At1 Br2 Tl3 in #71 by hybrid DFT (HSE06) => computed smallest direct gap 2.25 eV, computed band gap in the presence of spin-orbit coupling 1.77 eV, computed lowest direct energy gap with spin–orbit effects 1.79 eV
Sr2PdCu2 in C2/c by DFT (r2SCAN) => hyperbolic bandwidth 0.00 eV, average interband dielectric loss factor ε″ over the 800–2500 nm band 29
(11-24)-oriented Ba1 Li1 Sb1 surface in #194 by r²SCAN+rVV10 => γ_surf 0.7 J/m2
Cr1 S4 Ti2 in #12 by DFT (r2SCAN) => rigidity modulus 54.6 GPa, tensile modulus 132 GPa, Poisson's ratio 0.21, mass per unit volume 3.85 g/cm3, bulk modulus under hydrostatic loading 75.3 GPa, A^U 0.33
LaNiO2 in P4/mmm, -2.4% biaxial strain in the (001) plane, other dimensions held by PET-OMat-S (machine-learned potential) => min. optical phonon freq. at Γ (imag. as negative) -49.18 cm^-1
Sb2Se2Te in R-3m, at 1 GPa by r²SCAN+D3(BJ) => mean atomic volume 28 Å³ per atom [observed: Sb2Se2Te (R3m) at ambient pressure: volume 28.79 Å³/atom (diffraction)]
Ti6SiSb2 in P-62m by DFT (r2SCAN) => bulk modulus B 127 GPa
Au1 Co3 Sc4 in #123 by DFT (r2SCAN) => net magnetic moment μ 0.3 μ_B/atom
Ir2Si/AlGaN2 (0001) interface by DFT (r2SCAN) => interfacial energy γ 1.46 J/m2
I4/m Zr5Te4(100) on Pnma GeSe(001) by r²SCAN+rVV10 => shortest distance across the interface 2.96 Å, interface dipole Δ -0.61 eV
(11-21)-oriented As1 Ru1 Zr1 surface in #189, terminated by 2 As over 2 Zr and, on the other side, terminated by RuAs over Zr by DFT (r2SCAN) => γ_avg 1.47 J/m2, half the trace of the mean surface stress tensor (tensile positive) 1.5 N/m
rutile SnO2, H_i diffusion, +1 charge state by hybrid DFT (HSE06) (remark: this method missed its lab check) => migration energy along the [0 0 1] direction 0.79 eV
Mg3VRh4 in P4/mmm by DFT (r2SCAN) => density of electronic states at εF 0.52 per eV per atom
Al5 Co4 V1 in #123 by SevenNet-0 (machine-learned potential) => Voigt–Reuss–Hill shear modulus 61.70 GPa, E_VRH 165.6 GPa, single-crystal elastic constant C11 224.8 GPa, single-crystal elastic constant C12 150.1 GPa, single-crystal elastic constant C13 152.7 GPa, single-crystal elastic constant C33 216.3 GPa
Ti2Sn3 in Cmce, (100) surface, ending in Ti0.25Sn0.25 (out of TiSn) over TiSn2 and, on the other side, ending in Ti0.75Sn0.75 (out of TiSn) over TiSn2 by DFT (r2SCAN) => γ_avg 1.18 J/m2, half the trace of the mean surface stress tensor (tensile positive) 0.4 N/m
Bi1 Na1 O8 S1 W1 in #82 by hybrid DFT (HSE06) => computed Eg 5.2 eV
B1 Ni1 O4 Y1 in #1 by r²SCAN+U => net magnetic moment μ 0.0 μ_B/atom
Fr2 I6 K1 Lu1 in #225 by DFT-PBEsol => mean clamped-ion dielectric constant 3.499, direction-averaged n(0) 1.871, birefringence (ne − no) 0.000
Li3Ce3NpS8 in R-3m by DFT (r2SCAN) => net magnetic moment μ 0.4 μ_B/atom
Au4 Ba1 Ge2 in #12 by DFT (r2SCAN) (remark: metallic, and in good metals electrons carry most of the heat) => ratio of bulk to shear moduli (K/G) 3.54, longitudinal speed of sound 2.98 km s⁻¹, transverse wave speed cT 1.35 km s⁻¹, Debye sound velocity vD 1.52 km s⁻¹, ΘD 160 K, minimum lattice contribution to the thermal conductivity 0.39 W m-1 K-1
Cu1 F9 K3 Pd2 in #12 by r²SCAN+U => mass per unit volume 4.27 g/cm3
Ga4 K1 Na3 O8 in #81, zinc atom occupying a gallium lattice site by r²SCAN, against HSE06's band edges => acceptor transition level relative to the valence band maximum 2.08 eV, ionisation energy of the defect's deepest level with respect to the closer band edge 2.08 eV
F6 Ga2 Zr1 in #12 by r²SCAN+rVV10 => hull distance 177 meV atom⁻¹, cohesive energy 4.90 eV atom⁻¹, mass per unit volume 3.71 g/cm3
WMoTe2S2 in P-6m2 by r²SCAN+rVV10 => rigidity modulus 34.9 GPa, tensile modulus 85.1 GPa, Poisson's ratio 0.22, mass per unit volume 7.70 g/cm3, bulk modulus under hydrostatic loading 38.7 GPa, A^U 3.6
Fr1 Mg1 P1 in #129 by r²SCAN+rVV10 => hull distance 0.0 meV atom⁻¹, mass per unit volume 5.14 g/cm3, spin-orbit-corrected formation energy per atom -0.775 eV atom⁻¹
C8H18N2O12Se2V2 in P-1 by r²SCAN+U+rVV10 => in-plane conduction-band effective mass 22 m_e, electron density-of-states effective mass 18 m_e, electron effective density of states (Nc) at 300 K 1.9e+21 per cm³, separation between the lowest conduction band and the next one of the same spin 0.02 eV, effective mass of holes 17 m_e, effective hole mass in the layer plane 11 m_e
P2 Pd8 Sb1 in #12, under biaxial strain of -1.5% in the (100) plane by DFT-PBEsol => D(E) averaged from about 0.4 eV below to about 0.4 eV above EF 0.361 states/eV per atom, total energy per atom referenced to zero strain 5.878 meV atom⁻¹, direction-averaged in-plane stress σip (positive for tension) -4.332 GPa
Br1 Na1 O3 in #198 by DFT (r2SCAN) => unit-cell parameter a 6.660 Å [observed: a = 6.72 Å (G0_1 (NaClO3 type), diffraction)]
FeSi-type PdGa (110) on a tetragonal MnAl (001) substrate by r²SCAN+rVV10 => interface separation energy 3.09 J/m2, shortest distance across the interface 2.46 Å, interfacial contact potential 0.77 eV
F4 Mg1 Mn1 in #14, at 300 kelvin by r²SCAN+U => lattice thermal conductivity along the a axis within a single 100 nm grain 4.8 W m-1 K-1, lattice thermal conductivity κL of an individual 100 nm crystallite along the b axis 4.6 W m-1 K-1, single-grain lattice thermal conductivity κl (c axis, 100 nm grain) 5.6 W m-1 K-1
S1 Se1 W1 in #160, under biaxial strain of +1% in the (0001) plane by BEEF-vdW => mean atomic volume 21 Å³ per atom
La2 Ni4 Pd1 Si3 in #115 by DFT (r2SCAN) => La 5d electron count per atom (filled states) 2.3, EF-referenced center of mass of the occupied La 5d partial DOS -2.88 eV, La 4f electron count per atom (filled states) 0.2, EF-referenced center of mass of the occupied La 4f partial DOS -1.97 eV, Ni 3d electron count per atom (filled states) 8.9, EF-referenced center of mass of the occupied Ni 3d partial DOS -2.02 eV